| compound | space group | case | theory | result | experiment |
|---|---|---|---|---|---|
| chromium monosulfide | P6_3/mmc | - | r2SCAN meta-GGA | net magnetic moment μ 0.00 μB per atom | - |
| hexagonal close-packed lutetium | - | - | DFT (PBEsol) | elastic Debye temperature θD 200.4 K | Debye temperature 184.5 K (from elastic constants, ultrasonic elastic constants) |
| 2H-silicon carbide | - | (0001) biaxial strain, ε = +1.5% | PET-MAD-S 1.6 (machine-learned potential) | atomic volume 10.7 Å³ per atom | unstrained SiC (P63mc): volume 10.34 Å³/atom (diffraction) |
| strained Si(100) (ε = +2%) with (CH3)2PH adsorbed at a Si–Ge surface dimer | - | - | PySCF (PBE-D3) | E_bind (molecular adsorption) 1.69 eV; activation energy for hydrogen transfer 0.680 eV; E_bind (dissociative adsorption) 2.25 eV; dissociation exothermicity 0.559 eV | - |
| LiCa2CuPb5 | P4/mmm | - | DFT (PBE) | ρ 7.59 g cm⁻³; decomposition energy ΔEd (compound minus competing phases) 155 meV/atom; E_coh 2.80 eV atom⁻¹; electronic DOS g(EF) 0.48 per eV per atom | - |
| TiNbB | P3m1 | - | DFT (PBEsol) | atomic volume 14.0 Å³ per atom | - |
| BaRh4O8 | C2/m | - | r2SCAN meta-GGA | ρ 7.45 g cm⁻³; decomposition energy ΔEd (compound minus competing phases) 10 meV/atom; E_coh 4.91 eV atom⁻¹ | - |
| BeZnS2 | P-4m2 | uniaxial [100] strain of +1%, laterally clamped | PW91 | CBM effective mass 0.42 m_0 | - |
| ordered Mg0.5Zn0.5Se | P6_3mc | - | GLLB-SC | calculated VBM–CBM gap 2.94 eV | - |
| PdAsSe | P2_13 | - | HSE06 hybrid DFT | calculated VBM–CBM gap 0.00 eV | - |
| NaLiSnTe2 | P4/nmm | - | HSEsol | calculated direct band gap 0.97 eV; ρ 4.92 g cm⁻³; decomposition energy ΔEd (compound minus competing phases) 32 meV/atom | - |
| ordered In0.5Ga0.5S | R3m | two-dimensional crystal, number of layers: 1 | PET-OMAD-S+D3(BJ) (machine-learned potential) | cleavage energy Ecl 0.46 J/m² | - |